Computed values

compound; symmetry; case; lab value; theory; remark; result
Rh-Pd-Al compound Rh₂PdAl₃; P4/mmm; -; -; r2SCAN meta-GGA; -; resistivity times mean free path along worst axis 18.1 ×10⁻¹⁶ Ω m²
Ag₂Ga₂Te₃Se; C2; Mg_Ga defect; -; HSE06 hybrid DFT; -; "transition level above valence band (0/-1) 0.03 eV; transition level below conduction band (0/-1) 1.23 eV"
Y4Ag3Al; P4/mmm; -; -; r2SCAN meta-GGA; -; "resistivity rise at 300 K 0.35 % per K; resistivity at 77 K 8.6 μΩ cm; resistivity of 8nm wire along best of three axes at 300 K 49 μΩ cm; current weighted mean free path at 300 K 4.3 nm; Drude lifetime at 300 K 8.5 fs; electronic thermal conductivity by Wiedemann Franz at 300 K 18 W/(m K)"
ordered W₀.₅Mo₀.₅Se₂; P6̄m2; -; -; r2SCAN shifted to the HSE06 gap with spin–orbit coupling; -; "calculated onset above band gap 0.34 eV; onset of direct absorption at 10 per μm 2.05 eV; direct absorption at 589 nm 11 per μm; efficiency of an ideal solar cell 0.5 μm thick by direct absorption 22.8 %"
CuPt-type In₀.₅Ga₀.₅P; -; -; -; r2SCAN with spin–orbit coupling; -; "undoped Seebeck coefficient (600 K) -502 μV/K; undoped Seebeck coefficient (900 K) -315 μV/K"
lanthanum magnesium manganese germanide (LaMgMnGe₂); I4̄m2; -; -; r2SCAN meta-GGA; -; "quadrupole coupling size (Mg) 0.569 MHz; highest NQR line (Mg) 0.171 MHz; field gradient Vzz (Mn) -1.20 ×10²¹ V/m²; field gradient's asymmetry (Mn) 0.00; quadrupole coupling size (Mn) 9.55 MHz; highest NQR line (Mn) 2.86 MHz"
lanthanum rhodium phosphide (LaRhP₂); R3̄m; -; -; HSE06 hybrid DFT; -; calculated band gap 0.0 eV
zirconium boride (ZrB₁₂); Fm3̄m; -; bulk modulus = 234 GPa (from elastic constants measured at low temperature); optB88-vdW; -; bulk modulus 231 GPa
Zn₆VO₄(PO₄)₃; P1; electron carriers; -; HSE06 with spin–orbit coupling; The electrons are so heavy that they may hop rather than move in bands, which the calculation assumes; "Seebeck coefficient at 900 K (doping 1e+18 per cm³) -778 μV/K; Seebeck coefficient at 900 K (doping 1e+19 per cm³) -579 μV/K; Seebeck coefficient at 900 K (doping 1e+20 per cm³) -380 μV/K; Seebeck coefficient at 900 K (doping 1e+21 per cm³) -176 μV/K"
LaMgFe2Al7; Pbam; (010) surface, ending in Al over LaAl2; -; r2SCAN meta-GGA; -; work function 3.9 eV
awaruite (FeNi₃); -; (100) face, outermost layer FeNi, subsurface 2 Ni; -; r2SCAN meta-GGA; -; work function 4.8 eV
SeS₂; C2; -; -; r2SCAN with spin–orbit coupling; -; undoped Seebeck coefficient (900 K) 250 μV/K
Fe-Co compound FeCo₇; Immm; -; -; r2SCAN meta-GGA; -; "mean Bader basin volume (Fe) 10.6 Å³; mean Bader basin volume (Co) 11.1 Å³"
Li-Nd-Bi compound Li₃NdBi₂; P3̄m1; -; -; r2SCAN meta-GGA; -; bulk modulus 40 GPa
Fe-Pd-Al compound Fe₃Pd₄Al₈; Pm3̄m; -; -; r2SCAN meta-GGA; -; "largest atomic moment 2.16 μB; magnetisation 0.07 T; size of the spin polarisation at Fermi level 12 %; lead of parallel spins over the best other order -112 meV per magnetic atom"
barium chromium americium oxide (Ba₂CrAmO₆); Fm3̄m; -; -; r2SCAN+U shifted to the HSE06 gap; -; "refractive index at long wavelengths 2.27; electronic permittivity 5.14; refractive index at 589 nm 2.40; onset of direct absorption at 1 per μm 2.56 eV; calculated onset above band gap 0.57 eV; onset of direct absorption at 10 per μm 2.97 eV"